Compound, Space group, System, Theory, Remark, Result, measured
IrGaGe, F-43m, -, PBEsol, -, mean density of states in a window of roughly ±0.2 eV centred on EF 0.564 states/eV per atom; ⟨vF⟩ 6.842 10⁵ m/s; Voigt–Reuss–Hill shear modulus 18.87 GPa; Hill-averaged Young's modulus 54.32 GPa; c11 170.1 GPa; c12 138.5 GPa, -
GaN(000-1)/VPt2 interface, -, -, r2SCAN with HSE06 band edges, this method failed its lab check, Ec − EF at the interface 0.63 eV; EF − Ev at the interface 2.52 eV, -
ScAl(BO3)2, R-3, -, r2SCAN shifted to the HSE06 gap, -, n(0) 1.77; ion-clamped dielectric constant 3.13; refractive index at a wavelength of 589 nm 1.79; birefringence Δn at long wavelengths 0.054; Δn(589 nm) 0.055; Abbe number 63, -
α-aluminum oxide, -, C at the Al position complexed with Ge at the Al position, r2SCAN, C_Al–Ge_Al(-4) can rearrange into a lower defect; C_Al–Ge_Al(-4) has rearranged away from the named sites; the host may rearrange around C_Al–Ge_Al(-4); C_Al–Ge_Al(-4) may not be converged; C_Al–Ge_Al(-6) has rearranged away from the named sites; some electrons of C_Al–Ge_Al(-6) may be the host's own; C_Al–Ge_Al(-6) may not be converged, ε(-4/-6) − Ev 6.76 eV, -
CsCl-type MgRh, -, -, r2SCAN, -, centroid of the Mg-projected phonon DOS 281 1/cm; centroid of the Rh-projected phonon DOS 130 1/cm, -
BaPd2SnS4, C2, -, r2SCAN shifted to the HSE06 gap, -, "index of refraction at 589 nm along a principal axis tilted 12° from a 1.90; n (λ = 589 nm, E at 29° to c) 3.03; refractive index along the b axis at 589 nm 3.53", -
heidornite (Na2Ca3B5O8(SO4)2(OH)2Cl), -, "Li at the Ca position, Wyckoff position 4e (0, 0.39, 0.25), at the chemical potential limit most favorable to the defect", r2SCAN with HSE06 band edges, further charges may be stable, formation energy for EF in the middle of the band gap -0.03 eV, -
Tb3WO6(BO3), P63, -, r2SCAN, -, "conduction-band density-of-states effective mass 2.8 m_0; effective DOS Nc (T = 300 K) 1.2e+20 cm^-3; energy of the next conduction band above the lowest one 0.21 eV; mh* 3.4 m_0; m*_DOS,h 6.4 m_0; effective density of states in the valence band at room temperature 4.1e+20 cm^-3", -
InAl2P3, Cc, "Co at the In position, growth conditions giving the lowest defect formation energy", r2SCAN with HSE06 band edges, -, formation energy at the VBM for charge state +2 2.12 eV; formation energy at the VBM for charge state +1 1.80 eV; formation energy at the VBM for charge state 0 2.11 eV; formation energy at the VBM for charge state -1 2.86 eV; formation energy at the VBM for charge state -2 5.23 eV, -
half-Heusler TiPdGe, -, (110) plane strained biaxially by +1.5%, PET-OMat-S (machine-learned potential), -, mean atomic volume 17.9 Å³/atom, "unstrained TiPdGe (P-62m): volume 15.52 Å³/atom (293 K, diffraction)"
YPdGa2Al, I-4m2, -, r2SCAN, -, electric field gradient Vzz at Ga -0.51 ×10²¹ V/m²; asymmetry parameter of the electric field gradient at Ga 0.11; Ga quadrupolar coupling constant CQ (absolute value) 2.12 MHz; frequency of the uppermost Ga NQR line 1.06 MHz; electric field gradient Vzz at Al -0.27 ×10²¹ V/m²; asymmetry parameter of the electric field gradient at Al 0.00, -
LiBa3Ru2O9, Cmcm, -, r2SCAN, -, closest Ru–O contact distance 1.84 angstrom; closest Li–O contact distance 2.08 angstrom; closest Ba–O contact distance 2.82 angstrom, -
Ba3ZnO, Pm-3m, -, r2SCAN+rVV10, -, "volume dependence of the magnetic moment, ∂ln m/∂ln V 0.52; B 34.1 GPa", -
Ce2Br5Cl, Pm, -, r2SCAN+U, -, band center ε_3p − E_VBM of occupied Cl states -2.80 eV, -
LaBi5O9, Cm, -, r2SCAN, -, electric field gradient Vzz at La 6.20 ×10²¹ V/m²; asymmetry parameter of the electric field gradient at La 0.20; La quadrupolar coupling constant CQ (absolute value) 30.9 MHz; frequency of the uppermost La NQR line 6.59 MHz, -
NaHoCl4, P2/c, -, r2SCAN+rVV10, 4f moments left out, magnetic moment per atom 0.00 μ_B/atom, -